First-principles data

β-NaN3 by r2SCAN shifted to the HSE06 gap => computed absorption onset relative to the band gap 0.72 eV, energy at which direct absorption first reaches 10 per micrometre 6.29 eV, 589 nm absorption coefficient due to k-conserving transitions 0.00 per μm, ideal solar cell efficiency for a 0.5 μm thick absorber with direct absorption only 0.0 %
ordered SrMg0.5Zn1.5Si2 in P-4m2 by r2SCAN meta-GGA => DOS at E_F 0.20 per eV per atom
Ta2Sb2S7 in Imm2, O_S defect, site 4d at 0 0.11 0.85 by r2SCAN+rVV10 with HSE06 band edges => donor level (+/0) above E_v 0.01 eV, donor level (+/0) below E_c 0.64 eV
SrMg2Sb2O8 in R-3 by r2SCAN meta-GGA (remark: without LO-TO splitting) => ω_max(Γ) 793 cm^-1
AgCu2TeS in P2_1/m by r2SCAN meta-GGA => stiffness coefficient c44 1.6 GPa, stiffness coefficient c55 15.5 GPa, stiffness coefficient c66 12.1 GPa, stiffness coefficient c15 -2.6 GPa, stiffness coefficient c25 -0.2 GPa, stiffness coefficient c35 1.3 GPa
CeTeCl in P4/nmm by r2SCAN+rVV10 => formation energy from the elements -2.22 eV per atom
Sr4Rh in Cmce by r2SCAN+rVV10 => magnetization M 0.00 μB/atom
Ba2HgSb2 in Cmc2_1 by r2SCAN+rVV10 => density-of-states mass of conduction electrons 0.14 m0, effective density of states for electrons at room temperature 1.3e+18 per cm³, spacing of the two lowest CBs 0.52 eV, hole effective mass m_p* 0.34 m0, valence-band density-of-states effective mass 0.39 m0, valence band effective density of states N_v at room temperature 6e+18 per cm³
Pr2O2(CN2) in P-3m1 by r2SCAN meta-GGA => specific heat capacity at constant volume c_V (T = 298 K) 0.367 J/g·K
RhSbS4 in C2/m by HSE06+SOC => Seebeck coefficient along the maximum-conductivity direction at zero doping and T = 900 K 780 μV/K, intrinsic Seebeck coefficient along the second most conductive axis at 900 K 117 μV/K, thermopower S at 900 K (undoped, direction of third-highest electrical conductivity) -354 μV/K
SnB4O7 in Pmn2_1 by r2SCAN meta-GGA (remark: signs depend on the cell's orientation) => electro-optic coefficient r33 6.34 pm/V, electro-optic coefficient r42 6.11 pm/V, electro-optic coefficient r13 4.30 pm/V, electro-optic coefficient r51 2.34 pm/V, electro-optic coefficient r23 0.79 pm/V
Au4Ga2Sn in R-3m, 119Sn Mössbauer effect by r2SCAN meta-GGA => Sn Mössbauer shift δ (w.r.t. CaSnO3 or SnO2) 1.99 mm/s, Mössbauer quadrupole splitting of tin 0.40 mm/s, V_zz(Sn) -4.80 ×10²¹ V/m², EFG asymmetry parameter η at the Sn site 0.00
chalcopyrite CuBSe2, (1 1 0)-oriented surface, Se termination above CuB by r2SCAN meta-GGA => depth of empty surface states below the conduction band minimum 0.63 eV, isotropic surface stress f (tensile positive) 1.6 N/m
EuHCl in P4/nmm by DFT (PBEsol) => magnetization M 2.33 μB/atom
SrV3O7 in Pnma, at 300 K by r2SCAN+U => phonon frequency below which 50% of the heat is carried for a grain size of 100 nm 86 cm^-1, phonon frequency below which 90% of the heat is carried for a grain size of 100 nm 508 cm^-1
Sr2LuInTe4 in P2/m, on the lattice of Sr2LaInTe4 by DFT (PBEsol) => G_VRH 19.18 GPa, VRH Young's modulus 47.11 GPa, polycrystalline Poisson's ratio ν (Hill average) 0.228, longitudinal wave velocity of the polycrystalline aggregate 3.087 km/s, polycrystalline shear wave velocity 1.833 km/s, elastic Debye temperature θ_D 183.9 K
AlCrRhO6 in P42nm by r2SCAN meta-GGA => stiffness coefficient c11 302 GPa, stiffness coefficient c12 224 GPa, stiffness coefficient c13 158 GPa, stiffness coefficient c33 486 GPa, stiffness coefficient c44 129 GPa, stiffness coefficient c66 224 GPa
pyrochlore Eu2Pt2O7 by r2SCAN meta-GGA => real relative permittivity (n² − k²) at 633 nm 7.5, ε_2 at 633 nm 0.70
RbCuTe3 in C2/c, Zn substituting for Cu, 1 in 6 by HSE06 hybrid DFT (remark: doubtful: it includes the strain energy of another functional's geometry) => ΔE_sub -0.36 eV
yttrium aluminum gallium garnet (Y3Ga3Al2O12) by r2SCAN meta-GGA => B/G ratio 1.78, longitudinal speed of sound 7.68 km/s, S-wave velocity V_S 4.36 km/s, average sound velocity 4.84 km/s, Debye temperature (Θ_D) 644 K, minimal lattice thermal conductivity (k_min) 1.8 W/m-K
TiSiC2 in P-4m2, at 4.5 GPa by BEEF-vdW => average volume per atom 11.6 A^3/atom
ScPt2Ga in Cmcm by r2SCAN meta-GGA => formation energy from the elements -1.10 eV per atom
wurtzite ZnS by RPBE => modulus of elasticity in shear (isotropic) 31.5 GPa, isotropic Young's modulus 80.7 GPa, isotropic Poisson ratio ν 0.282, c11 106 GPa, c12 44.5 GPa, c13 32.8 GPa; vs expt.: shear modulus 33.3 GPa (single crystal), Young's modulus 87.3 GPa (single crystal), Poisson's ratio 0.31 (single crystal), C11 122 GPa (single crystal, ultrasonic), C12 66.3 GPa, C13 50.9 GPa
Cu2WO4 in P-1 by r2SCAN meta-GGA => energy above the hull (EAH) 54 meV/atom, cohesive energy per atom 5.36 eV per atom, density 7.10 g/cm3, formation energy per atom including spin-orbit coupling -1.480 eV per atom
CaAs in P-62m, at 600 K by r2SCAN+rVV10 => phonon frequency at which cumulative κ_lat reaches 50% of the total 56 cm^-1, phonon frequency at which cumulative κ_lat reaches 90% of the total 133 cm^-1
Ho2SiO4Se in Pbcm by r2SCAN meta-GGA => density-of-states mass of conduction electrons 3.2 m0, effective density of states for electrons at room temperature 1.5e+20 per cm³, spacing of the two lowest CBs 0.01 eV, hole effective mass m_p* 0.94 m0, valence-band density-of-states effective mass 4.2 m0, valence band effective density of states N_v at room temperature 2.2e+20 per cm³
SrAlNbO5 in C2/c, (1 0 -2)-oriented surface, 2 O termination above SrAlNbO, from the bulk band edges by r2SCAN meta-GGA => surface electron affinity χ 3.26 eV
ordered In0.5Ga0.5S in Pmn2_1, temperature: 300 by Boltzmann equation in r2SCAN+rVV10 => BTE-calculated mean phonon thermal conductivity κ_ph at room temperature using the r²SCAN functional 6.81 W/m-K, minimum over directions of the lattice thermal conductivity (LTC) at room temperature using r²SCAN with a dispersion correction 3.42 W/m-K, ratio of the largest to the smallest principal lattice thermal conductivity at room temperature in r2SCAN with van der Waals interactions 2.7, r2SCAN+vdW average phonon linewidth-to-frequency ratio at room temperature 1.4 %, coherence fraction κ_C/(κ_P + κ_C) at room temperature from r2SCAN BTE calculations 1.00 %
film of Pt3Ge(101) on BaMg2Sb2(0001) by r2SCAN+rVV10 with HSE06 band edges (remark: this method failed a lab check: a barrier's change between two metals on one substrate) => electron Schottky barrier 0.55 eV, hole Schottky barrier 0.62 eV
Y6Ge2AsSe3 in C2/m by r2SCAN+rVV10 => PDOS(E_F) of yttrium 4d orbitals per eV per atom of Y 0.27, PDOS(E_F) of germanium 4s orbitals per eV per atom of Ge 0.001, PDOS(E_F) of germanium 4p orbitals per eV per atom of Ge 0.089, PDOS(E_F) of arsenic 4s orbitals per eV per atom of As 0.001, PDOS(E_F) of arsenic 4p orbitals per eV per atom of As 0.048, PDOS(E_F) of selenium 4p orbitals per eV per atom of Se 0.040
C22H34Co2N2O20 in P-1, (100) surface, ending in O (out of CO) over half a plane of H, O, CO, half a plane of H, H, C (out of CO) and C, from the bulk band edges by r2SCAN+rVV10 => surface electron affinity χ 4.06 eV
GaAs in P4_2/mnm, at 300 K by r2SCAN+rVV10 => heat-carrier mean free path (median) 110 nm, v_median of heat-carrying phonons 2.4 km/s, κ-weighted median phonon relaxation time 38 ps